Pd₈Ge₂P (No. 12) | r2SCAN | formation energy -0.47 eV/atom
Ba₂ZnB₂O₆ (No. 166) | PBEsol | formation energy -2.56 eV/atom
Sc6Ni16Si7 (Fm-3m) | r2SCAN | formation energy -0.77 eV/atom
corundum-type thallium(III) oxide | r2SCAN | formation energy -0.76 eV/atom [experiment: Tl2O3 (Ia-3): formation enthalpy = -390 kJ/mol (298 K, Kubaschewski thermochemical tables)]
KGe₂Se₄ (No. 8) | r2SCAN+rVV10 | formation energy -0.62 eV/atom
Ag₂HgGeS₂Se₂ (No. 42) | PBEsol | formation energy -0.20 eV/atom
Y₂AsPO₆ (No. 160) | r2SCAN | formation energy -2.76 eV/atom
TaAuAl (No. 189) | vdW-DF-cx (remark: doubtful: it includes the strain energy of another functional's geometry) | formation energy -0.10 eV/atom
Zr₂NiAs (No. 11) | r2SCAN | formation energy -0.93 eV/atom
NaGa2UI8 (P2/m) | r2SCAN+U | formation energy -0.79 eV/atom
alpha-magnesium antimonide | OFR2 | formation energy -0.43 eV/atom [experiment: formation enthalpy = -300 kJ/mol (hexagonal, 298 K)]
barium monofluorophosphate (No. 14) | r2SCAN | formation energy -3.12 eV/atom